{"compound": "tetragonal Co4Pt(110) surface", "space_group": "I4/m", "system": "8.0 Å thick layer", "method": "hybrid DFT (HSE06)", "remark": "doubtful: it includes the strain energy of another functional's geometry", "γ_surf [J m⁻²]": 1.85}
{"compound": "LuFe6Ge6", "space_group": "P6/mmm", "method": "DFT (r2SCAN)", "net magnetization [μ_B/atom]": 0.00}
{"compound": "TiMoGe4", "space_group": "C2/m", "method": "hybrid DFT (HSE06)", "theoretical Eg [eV]": 0.00}
{"compound": "3R-molybdenum(IV) telluride", "method": "r²SCAN+rVV10", "formation enthalpy [eV atom⁻¹]": -0.30, "experiment": "MoTe2 (P21/m): formation enthalpy = -84 kJ/mol, or -0.2902 eV/atom (powder, 298.15 K, quoted from O'Hare and Hope)"}
{"compound": "tetragonal Sr4Cu4ScAl3N4", "space_group": "I4mm", "method": "DFT (r2SCAN)", "density ρ [g/cc]": 4.574, "average nearest-neighbor distance [angstrom]": 2.184, "cell length a [angstrom]": 5.382, "unit-cell parameter c [angstrom]": 19.72, "average distance from Al to the nearest atom [angstrom]": 1.793, "average distance from Sc to the nearest atom [angstrom]": 1.901}
{"compound": "Nb4VW3", "space_group": "Cmmm", "method": "HISS", "volume [A^3/atom]": 16.3}
{"compound": "tetragonal MgNiF4", "space_group": "I4_1md", "method": "r²SCAN+U shifted to the HSE06 gap", "static refractive index n(0)": 1.47, "optical dielectric constant": 2.15, "n at 589 nm": 1.47, "birefringence in the long-wavelength limit": 0.022, "optical birefringence at 589 nm": 0.022, "Vd": 86}
{"compound": "tetragonal Tl2ZnSnS4", "space_group": "I-42m", "method": "r²SCAN+rVV10", "mean net atomic charge of Tl from Bader analysis [e]": 0.63, "mean net atomic charge of Zn from Bader analysis [e]": 0.94, "mean net atomic charge of Sn from Bader analysis [e]": 1.57, "mean net atomic charge of S from Bader analysis [e]": -0.94}
{"compound": "TiTa2Mo", "space_group": "Immm", "system": "(010) surface", "method": "DFT (r2SCAN)", "work function Φ [eV]": 4.73}
{"compound": "cubic MnIrCoGe", "space_group": "F-43m", "system": "at 6 gigapascals", "method": "DFT-LDA", "density of states within about 0.2 eV of the Fermi energy [states/eV per atom]": 0.487, "average Fermi velocity [10⁵ m/s]": 3.515, "electron spin polarization in an energy window around EF [%]": 5.70, "highest spin magnetic moment among all atomic sites [μB]": 3.165}
{"compound": "orthorhombic HfCrSn2", "space_group": "Pbam", "method": "DFT (r2SCAN)", "net magnetization [μ_B/atom]": 0.00}
{"compound": "hexagonal TmRhSn(10-10) surface", "space_group": "P-62m", "system": "Tm termination above Rh", "method": "DFT (r2SCAN)", "work function Φ [eV]": 3.75}
{"compound": "Ca11Fe2N10", "space_group": "Cm", "method": "DFT (r2SCAN)", "vibrational Helmholtz free energy at 50 K [meV per atom]": 57, "vibrational Helmholtz free energy at 100 K [meV per atom]": 56, "vibrational Helmholtz free energy at 200 K [meV per atom]": 45, "vibrational Helmholtz free energy at 298 K [meV per atom]": 27, "vibrational Helmholtz free energy at 600 K [meV per atom]": -69, "vibrational Helmholtz free energy at 1000 K [meV per atom]": -251}
{"compound": "Zr2As2TeS", "space_group": "Imm2", "method": "DFT (r2SCAN)", "real permittivity ε′ at 633 nm": 7.4, "dielectric loss factor ε″ at 633 nm wavelength": 14}
{"compound": "Th3Te3H3IBr2", "space_group": "Cm", "method": "r²SCAN+D3(BJ)", "density ρ [g/cc]": 6.935, "average nearest-neighbor distance [angstrom]": 2.738, "cell length a [angstrom]": 7.150, "b lattice parameter [angstrom]": 12.38, "unit-cell parameter c [angstrom]": 7.771, "angle between the a and c axes of the conventional cell [degrees]": 107.7}
{"compound": "monoclinic Pb2CuNpO6", "space_group": "C2/m", "method": "hybrid DFT (HSE06)", "theoretical Eg [eV]": 2.88}